Computed values

TiVO7N (space group Pmmn, No. 59) | r2SCAN+rVV10 | magnetic moment 0.00 μB/atom
Cu5Co2(11-20) surface (space group R-3m, No. 166), 3.7-Å-thick slab | PBEsol | magnetic moment 0.52 μB/atom
MoZrHfSe6 (space group P312, No. 149) | r2SCAN+rVV10 | magnetic moment 0.23 μB/atom
AuGeN (space group R3m, No. 160) | r²SCAN | magnetic moment 0.00 μB/atom
RhNi6Fe (space group P-6m2, No. 187) | r²SCAN | magnetic moment 1.09 μB/atom
Rb2CeAcSe4 (space group P2/m) | r2SCAN+rVV10 | magnetic moment 0.00 μB/atom
Nb2Lu2O7 (space group Fd-3m, No. 227) | r²SCAN | magnetic moment 0.00 μB/atom
RuTiZrPb3O9 (space group Amm2, No. 38) | r²SCAN | magnetic moment 0.13 μB/atom
FeNi (space group I41/amd) | r²SCAN | magnetic moment 1.84 μB/atom [observed: FeNi (alloy, Fm-3m): saturation moment per atom 1.64 μB (magnetic induction)]
AlF3 (space group Pm-3m) | r²SCAN | magnetic moment 0.00 μB/atom
Ag3CoSc4 (space group P4/mmm, No. 123) | r²SCAN | magnetic moment 0.09 μB/atom
Sc9Sn3N2 (space group P-3m1) | r²SCAN | magnetic moment 0.29 μB/atom